Calculated properties

Ti3Se (space group P42/n) was studied in r2SCAN meta-GGA, where its ΔE_f equals -0.70 eV/atom.

Within DD-RSH-CAM, a fluorine vacancy in KH4F5 (space group I41/a) (site 4b at 0 0.25 0.62) is found to have a (+/-) level relative to the valence band maximum of 11.35 eV and a (+/-) level's depth below the conduction band minimum of 4.18 eV.

Within r2SCAN meta-GGA, Zn6Au6Y (space group P6/mmm) is found to have an average Bader volume of Y of 14.4 Å^3, an average Bader volume of Au of 21.8 Å^3 and an average Bader volume of Zn of 11.9 Å^3.

Within r2SCAN meta-GGA, GaMo2TiC2 (space group P63/mmc) is found to have a plasma frequency of 3.34 eV, an rms Fermi velocity ⟨v_F²⟩^(1/2) of 3.44 ×10⁵ m/s, a resistivity–mean free path product (ρλ) of 16.2 ×10⁻¹⁶ Ω m², a minimum plasma frequency of 2.09 eV, a maximum plasma frequency of 3.82 eV and an electrical resistivity times electron mean free path (ρ·λ) for transport along the best axis of 12.4 ×10⁻¹⁶ Ω m².

Within r2SCAN+SOC, BiPdLa (space group F-43m) (remark: The undoped crystal's own electrons and holes change the coefficient by 10 μV/K or more up to 10¹⁸ per cm³ at 300 K, up to 10¹⁹ at 600 K and up to 10²⁰ at 900 K, and the second set's often at heavier doping and lower temperature too. Those values, of which some even have their sign reversed, hang on the gap, and on giving electrons and holes the same relaxation time. HSE06 gives these bands a gap of 0.24 eV) is found to have an electrical conductivity per relaxation time σ/τ of the undoped material at room temperature of 0.14 ×10¹⁸ per Ω m s, an electrical conductivity per relaxation time σ/τ of the undoped material at 600 K of 1.7 ×10¹⁸ per Ω m s and an electrical conductivity per relaxation time σ/τ of the undoped material at 900 K of 4.7 ×10¹⁸ per Ω m s.

LiBr (lithium bromide) (space group P42/mnm) was studied in BLYP, where its computed min. direct gap equals 4.873 eV. When LiBr (Fm-3m) is measured, the optical gap is 7.2 eV (lowest absorption peak).

InPt7Ho12 (space group I4/mcm) was studied in r2SCAN meta-GGA, where its shortest Ho–Pt bond length equals 2.75 angstrom and its shortest Ho–In bond length equals 3.28 angstrom.

KNaCdO2 (space group C2/c) was studied in HSE06 hybrid DFT, where its computed lowest direct bandgap equals 2.53 eV and its computed band gap in the presence of spin-orbit coupling equals 2.53 eV.

C4H16In2N2Sb2Se7 (space group C2/c) was studied in HSE06 hybrid DFT, where its computed energy band gap equals 3.00 eV.

AgNO3 (silver(I) nitrate) (space group R3c) was studied in r2SCAN meta-GGA, where its spontaneous polarization equals 11.7 μC cm⁻², its switching energy barrier ΔE (upper limit) equals 3.5 meV/atom, its upper limit on the depth of the polar energy well equals 3.5 meV/atom, its upper bound on the theoretical polarization switching field equals 6.2 MV/cm and its E_nonpolar − E_polar equals 3.5 meV/atom.

Within r2SCAN+SOC, p-type carriers in C6H3CsN2O6 (space group P-1) (remark: The holes are so heavy that they may hop rather than move in bands, which the calculation assumes) is found to have a maximum PF/τ at room temperature of 4.7 ×10¹⁰ W/(m K² s), a maximum PF/τ at 600 K of 5.0 ×10¹⁰ W/(m K² s) and a maximum PF/τ at 900 K of 4.4 ×10¹⁰ W/(m K² s).

Within r2SCAN meta-GGA, the (112) surface of CuZn7Sn8As16 (space group I-4) is found to have a surface energy per unit area of 0.73 J/m².

Within r2SCAN meta-GGA, Al8NiY2 (space group P4/mmm) is found to have a small-sphere absorption in water over the 400–700 nm range of 10 μm²/μm³ and a small-sphere absorption in water over the 700–1350 nm range of 5.3 μm²/μm³.

Within r2SCAN+U, SnMn2CdO6 (space group R3) is found to have a number of electrons in occupied 5p states per Sn atom of 0.9, a normalized first moment of the occupied Sn 5p projected density of states about the VBM of -5.01 eV, a number of electrons in occupied 2p states per O atom of 5.1 and a normalized first moment of the occupied O 2p projected density of states about the VBM of -3.72 eV.

InYSe2 (space group R-3m) was studied in r2SCAN+rVV10, where its ΔE_f equals -1.50 eV/atom.

Ag2Mg10Y (space group Fmmm) was studied in r2SCAN meta-GGA, where its atomic volume equals 22.1 Å3/atom.

Within r2SCAN meta-GGA, Ti2SiN(0001) surface (space group P63/mmc) (slab: large) is found to have an E_ad of F using r²SCAN of -3.03 eV.

Within r2SCAN meta-GGA, W2Mo5 (space group C2/m) is found to have a stiffness matrix element C11 of 495 GPa, a stiffness matrix element C12 of 173 GPa, a stiffness matrix element C13 of 191 GPa, a stiffness matrix element C22 of 512 GPa, a stiffness matrix element C23 of 173 GPa and a stiffness matrix element C33 of 494 GPa.

Within r2SCAN meta-GGA, Sr2BiIrO6 (space group R-3) is found to have an electric field gradient V_zz at O of 9.28 ×10²¹ V/m², an electric field gradient asymmetry η at the oxygen nucleus of 0.26, a magnitude of C_Q(O) of 5.74 MHz and a highest pure quadrupole resonance frequency of oxygen of 1.70 MHz.

hauerite (MnS2) (space group Pa-3) was studied in r2SCAN and PBEsol+U, where its static relative permittivity equals 13.6.

Ta2ZrTe6 (space group C2/m) was studied in r2SCAN+rVV10, where its stiffness matrix element C46 equals 11.6 GPa.

Within r2SCAN+rVV10, ScAlN2(110) [wurtzite (10-10)]/GeAsSe(001), lattice match 2 is found to have an ideal work of separation of 0.515 J/m², a closest atomic contact across the interface of 2.61 angstrom and an interface dipole of -0.627 eV.

A gold interstitial defect in tetragonal palladium(II) sulfide was studied in a hydrogen-like model (on r2SCAN's band mass) (remark: a hydrogen-like estimate), where its donor level below the CBM (HSE06) equals 0.02 eV.

Sn3Hf2Sc4C3 (space group C2/c) was studied in r2SCAN meta-GGA, where its ΔE_f equals -0.83 eV/atom.